Calculated properties

- OsNb11 [Immm, orthorhombic], at a pressure of 6 GPa: hybrid DFT (HSE06) computed electronic band gap 0.00 eV
- rock salt ZnS: DFT (r2SCAN) volume 16.2 Å^3/atom; vs measured: ZnS (P63mc): volume = 19.81 Å³/atom (diffraction)
- PtPdAgF6 [P4_2nm, tetragonal]: DFT (r2SCAN) energy above the convex hull 111 meV per atom, E_coh 3.30 eV atom⁻¹, ρ 6.48 g/cc, formation energy E_f calculated with spin–orbit coupling (SOC) -1.319 eV atom⁻¹
- RaSe2F10 [C2/c]: r2SCAN+rVV10 mean atoms-in-molecules (AIM) basin volume for Ra 26.1 Å3, mean atoms-in-molecules (AIM) basin volume for Se 11.7 Å3, mean atoms-in-molecules (AIM) basin volume for F 13.8 Å3
- B in place of Si at the interface of C49-TiSi2(021) on Si(110), 0.6×10¹⁴ per cm²: DFT (r2SCAN) (remark: the contact is strongly strained; the reference site may not be converged; an idealized interface; this method failed its lab check) ΔE_seg (bulk Si → interface) -0.79 eV, segregation energy from bulk C49-TiSi2 -0.40 eV
- orthorhombic CaAg(010)/rhombohedral Bi2Se3(0001) interface: r2SCAN+rVV10 with HSE06 band edges (remark: this method failed a lab check: a barrier's change between two metals on one substrate) p-type Schottky barrier 0.947 eV
- ordered Cd0.75Zn0.25Te [Pm, monoclinic], neutral Cd-site vacancy (site 3 of 3), simulation box of 32 atoms: r2SCAN+D3(BJ) (remark: doubtful: the moment doesn't fit the electron count, so bands are partly filled on this k-mesh) net μ_spin per cell 1.242 Bohr magnetons, maximum site-projected spin moment 0.164 Bohr magnetons
- Sr(BF4)2 [C2/m]: DFT (r2SCAN) stiffness matrix element C44 8.6 GPa, stiffness matrix element C55 27.0 GPa, stiffness matrix element C66 4.5 GPa, stiffness matrix element C15 -5.4 GPa, stiffness matrix element C25 -6.1 GPa, stiffness matrix element C35 5.6 GPa
- Co2Nb3Si [Fd-3m, cubic]: DFT (r2SCAN) electronic DOS at the Fermi energy 0.75 per eV per atom
- C8H10K2O10 [P2_1/c, monoclinic]: r2SCAN+rVV10 m* of holes at 16° from the normal to (001) 8.3 mₑ, hole effective mass along [010] 30 mₑ
- MgCr2O10P2 [P1, triclinic]: r2SCAN with spin–orbit coupling total spin magnetisation (μ₀M_spin) 0.28 T
- ordered Rb0.5Na0.5AgSe [P-3m1, trigonal]: r2SCAN+rVV10 formation energy per atom -0.75 eV atom⁻¹
- Ti2InB2 [P-6m2]: r2SCAN with the coupling to phonons r2SCAN Sommerfeld coefficient 3.51 mJ/(mol K²)
- tetragonal ZrO2(100) with a cubic GaP(100) overlayer: r2SCAN+rVV10 with HSE06 band edges valence-band offset (film minus the substrate) 3.46 eV, conduction-band offset (film minus the substrate) -0.02 eV
- fluorite-type Al2Au: DFT (r2SCAN) average linear TEC at T = 100 K 5.4 ppm/K, average linear TEC at T = 200 K 9.1 ppm/K, average linear TEC at T = 300 K 10.2 ppm/K, average linear TEC at T = 400 K 10.7 ppm/K, average linear TEC at T = 500 K 10.9 ppm/K, average linear TEC at T = 700 K 11.1 ppm/K
- D022 Pd3Ta: r2SCAN+rVV10 a-axis lattice constant 3.881 Å, unit-cell edge length c 7.978 Å; vs measured: a = 3.88, c = 7.978 Å (D022)